Simulation summary

With r²SCAN, we obtain for VZrB4 (P6/mmm) a V/N of 9.0 A^3/atom.
Calculations on Bi2PtCs2 (Cmcm) with PET-OMat-S (machine-learned potential) yield a V/N of 43.7 A^3/atom.
Calculations on Hg2Zn2S3Se (Pm) with Stillinger-Weber (force field) yield a V/N of 23.1 A^3/atom.
With LDA, we obtain for Mg3BN3 (P4/mmm) (+1% (001) biaxial strain) a V/N of 10.7 A^3/atom. Experiment gives unstrained Mg3BN3 (P63/mmc) a volume of 12.46 Å³/atom (diffraction).
Calculations on Zn7S3Te4 (R3m) with Stillinger-Weber (force field) yield a V/N of 24.7 A^3/atom.
With r²SCAN, we obtain for GaCo4Hf (F-43m) a V/N of 12.9 A^3/atom.
With r²SCAN, we obtain for Ba4Sn2F (I4/mmm) a V/N of 38.6 A^3/atom.
Calculations on ScBe2SmS5 (Pnma) with r²SCAN+rVV10 yield a V/N of 18.2 A^3/atom.
With r²SCAN+rVV10, we obtain for BiRuLa3 (P6_3/mmc) a V/N of 29.8 A^3/atom.
With r²SCAN, we obtain for Hf2GaN (R3m) (at 10 GPa) a V/N of 14.6 A^3/atom.
Calculations on chalcopyrite MgSiP2 (I-42d) (uniaxial [100] strain of +1%) with PBEsol+D3(BJ) yield a V/N of 20.2 A^3/atom. Measurements on unstrained MgSiP2 (I-42d) find a volume of 20.65 Å³/atom (diffraction).
Calculations on Ni12ZrB6 (R-3m) with r²SCAN yield a V/N of 9.6 A^3/atom.